With BEEF-vdW, we obtain for InSb<sub>2</sub>Se<sub>4</sub>Br (C2/m, no. 12) a volume of 30.4 A^3/atom. As measured, InSb2Se4Br (C2/m) has a volume of 27.35 Å³/atom (293 K, diffraction).
With MACE-MPA-0 (machine-learned potential), we obtain for SrNiCuSi (P6<sub>3</sub>mc, no. 186) a volume of 19.4 A^3/atom.
Calculations on Y<sub>2</sub>Os<sub>3</sub>Ge<sub>5</sub> (C2/c, no. 15) with r2SCAN meta-GGA yield a volume of 17.9 A^3/atom.
With r2SCAN meta-GGA, we obtain for ScTiAs (P4/nmm, no. 129) a volume of 17.9 A^3/atom.
With PET-OMAD-S (machine-learned potential), we obtain for Y<sub>3</sub>GaSe<sub>2</sub> (Immm, no. 71) (under biaxial strain of +2% in the (001) plane) a volume of 24.3 A^3/atom.
With r2SCAN meta-GGA, we obtain for Sc<sub>2</sub>TaIr<sub>9</sub> (P4/mmm, no. 123) a volume of 15.0 A^3/atom.
With EAM (force field), we obtain for PdFePt<sub>5</sub> (Cm, no. 8) a volume of 14.3 A^3/atom.
Calculations on Sr<sub>2</sub>Ag<sub>4</sub>Ga<sub>3</sub>Al (P-4m2, no. 115) with r2SCAN meta-GGA yield a volume of 21.8 A^3/atom.
Calculations on cubic Li2LaRuO6 (Fm-3m) with SCAN yield a volume of 14.7 A^3/atom.
With r2SCAN meta-GGA, we obtain for KCdAu3(CN)6 (P312) a volume of 19.7 A^3/atom. As measured, it has a volume of 19.53 Å³/atom (205 K, diffraction).
With r2SCAN meta-GGA, we obtain for Mn<sub>2</sub>Pt (I4<sub>1</sub>/amd, no. 141) a volume of 14.6 A^3/atom.
With MACE-MPA-0 (machine-learned potential), we obtain for Rb<sub>2</sub>K<sub>3</sub>AgO<sub>2</sub>Te (Pmm2, no. 25) a volume of 32.5 A^3/atom.
Calculations on S (C222<sub>1</sub>, no. 20) with DFT-LDA yield a volume of 21.9 A^3/atom. In the lab, S (Fddd) shows a volume of 25.32 Å³/atom (diffraction).
With r2SCAN meta-GGA, we obtain for LaY<sub>2</sub>Mg (Immm, no. 71) a volume of 32.2 A^3/atom.
Calculations on Sr<sub>6</sub>Mn<sub>3</sub>RuO<sub>14</sub> (Amm2, no. 38) with r2SCAN+U yield a volume of 12.5 A^3/atom.
With r2SCAN meta-GGA, we obtain for Y<sub>2</sub>Fe<sub>3</sub>CoSi<sub>4</sub> (P-4m2, no. 115) a volume of 15.1 A^3/atom.
Calculations on Cs<sub>3</sub>Bi<sub>2</sub>PuS<sub>6</sub> (C2/m, no. 12) with r2SCAN+rVV10 yield a volume of 30.2 A^3/atom.
Calculations on ScAuAg<sub>2</sub> (I4/mmm, no. 139) with rSCAN yield a volume of 17.9 A^3/atom.
With r2SCANh, we obtain for La<sub>2</sub>InN<sub>3</sub> (C2/c, no. 15) a volume of 17.3 A^3/atom.
With r2SCAN+rVV10, we obtain for Ta<sub>3</sub>WS<sub>8</sub> (Imm2, no. 44) a volume of 19.1 A^3/atom.
Calculations on C<sub>20</sub>H<sub>28</sub>Se<sub>4</sub> (P-1, no. 2) with HSE06+D3 yield a volume of 10.0 A^3/atom.
Calculations on TaIr<sub>5</sub> (C2/m, no. 12) with DFT (PBEsol) yield a volume of 14.5 A^3/atom.
With PET-OMat-S (machine-learned potential), we obtain for Mn3CoPtNi7 (Pmm2) a volume of 11.7 A^3/atom.
With r2SCAN+rVV10, we obtain for C<sub>34</sub>H<sub>28</sub>S<sub>2</sub> (P-1, no. 2) a volume of 9.6 A^3/atom.